Simulation summary

Calculations on SnSiO<sub>4</sub> in P-42<sub>1</sub>m with PBE yield a c<sub>33</sub> of 524.2 GPa and a c<sub>44</sub> of 117.5 GPa. With r2SCAN, we obtain for Zr<sub>2</sub>HfCN<sub>2</sub> in P-3m1 a c<sub>33</sub> of 440.7 GPa, a c<sub>44</sub> of 185.4 GPa, a Drude plasma energy ħω_p averaged over directions of 6.418 eV, a Drude ħω_p (ab-plane component) of 6.766 eV, a c-axis unscreened plasma energy of 5.655 eV and a product of resistivity and electron mean free path, averaged over directions of 10.33 10⁻¹⁶ Ω m². Calculations on GeSiC<sub>2</sub> in P-4m2 with PBEsol yield a c<sub>33</sub> of 351.1 GPa, a c<sub>44</sub> of 213.2 GPa, a ν<sub>H</sub> of 0.178, a Vickers hardness predicted by an empirical model of 25.26 GPa, a longitudinal wave speed c<sub>L</sub> in a polycrystal of 9.561 km/s and a S-wave velocity of the polycrystalline material of 5.984 km/s. With PBEsol, we obtain for wurtzite GaN a c<sub>33</sub> of 383.8 GPa, a c<sub>44</sub> of 91.12 GPa, a ν<sub>H</sub> of 0.263, a Vickers hardness predicted by an empirical model of 16.14 GPa, a longitudinal wave speed c<sub>L</sub> in a polycrystal of 7.375 km/s and a S-wave velocity of the polycrystalline material of 4.182 km/s. As measured, it has a C33 of 390 GPa (wurtzite, 298 K), a C44 of 105 GPa (wurtzite), a Poisson's ratio of 0.255 (isotropic average of measured elastic constants), a Vickers hardness of 15.1 GPa, a longitudinal speed of sound of 7.8 km/s (from the single-crystal elastic constants) and a transverse speed of sound of 4.44 km/s (from the single-crystal elastic constants). Calculations on KAsS<sub>2</sub> in R-3m with PBE yield a c<sub>33</sub> of 84.31 GPa, a c<sub>44</sub> of 28.62 GPa, a ν<sub>H</sub> of 0.231, a longitudinal wave speed c<sub>L</sub> in a polycrystal of 5.180 km/s, a S-wave velocity of the polycrystalline material of 3.065 km/s and a Debye temperature from elastic wave velocities of 352.3 K. With PBEsol, we obtain for Ta3TiC4 in P4/mmm a c<sub>33</sub> of 697.5 GPa, a c<sub>44</sub> of 183.1 GPa, a ν<sub>H</sub> of 0.219, a longitudinal wave speed c<sub>L</sub> in a polycrystal of 7.117 km/s, a S-wave velocity of the polycrystalline material of 4.268 km/s and a Debye temperature from elastic wave velocities of 637.2 K. Calculations on Ti<sub>2</sub>HfCN<sub>2</sub> in P-3m1 with PBEsol yield a c<sub>33</sub> of 488.9 GPa, a c<sub>44</sub> of 205.2 GPa, a Drude plasma energy ħω_p averaged over directions of 6.081 eV, a Drude ħω_p (ab-plane component) of 6.481 eV, a c-axis unscreened plasma energy of 5.187 eV and a product of resistivity and electron mean free path, averaged over directions of 9.221 10⁻¹⁶ Ω m². With PBEsol, we obtain for InSc<sub>2</sub>N<sub>3</sub> in I4/mmm ([001] axis strained uniaxially by -2.4%) a c<sub>33</sub> of 427.6 GPa, a c<sub>44</sub> of 141.8 GPa, an E<sub>strain</sub> of 6.452 meV atom⁻¹, a stress along the uniaxial loading direction (positive for tension) of -7.512 GPa, a ν<sub>H</sub> of 0.234 and a longitudinal wave speed c<sub>L</sub> in a polycrystal of 8.110 km/s. With PBEsol, we obtain for PtNa<sub>2</sub>H<sub>4</sub> in I4/mmm (ε<sub>biax</sub> = +1% in the (001) plane) a c<sub>33</sub> of 46.50 GPa, a c<sub>44</sub> of 9.79 GPa, an E<sub>strain</sub> of 0.278 meV atom⁻¹, an average in-plane stress (tensile positive) of 0.528 GPa, a ν<sub>H</sub> of 0.268 and a longitudinal wave speed c<sub>L</sub> in a polycrystal of 3.020 km/s. With PBEsol, we obtain for Pd<sub>2</sub>CaP<sub>2</sub> in I4/mmm a c<sub>33</sub> of 218.7 GPa, a c<sub>44</sub> of 61.19 GPa, a ν<sub>H</sub> of 0.319, a longitudinal wave speed c<sub>L</sub> in a polycrystal of 5.551 km/s, a S-wave velocity of the polycrystalline material of 2.861 km/s and a Debye temperature from elastic wave velocities of 376.3 K. Measurements on it find a Debye temperature of 278 K (single crystal, calorimetric, relaxation calorimetry). With PBE+D3(BJ), we obtain for brucite-type H<sub>2</sub>CdO<sub>2</sub> (ε<sub>biax</sub> = -1% in the (0001) plane) a c<sub>33</sub> of 60.17 GPa, a c<sub>44</sub> of 18.11 GPa, an E<sub>strain</sub> of 1.011 meV atom⁻¹, an average in-plane stress (tensile positive) of -1.481 GPa and a ν<sub>H</sub> of 0.301.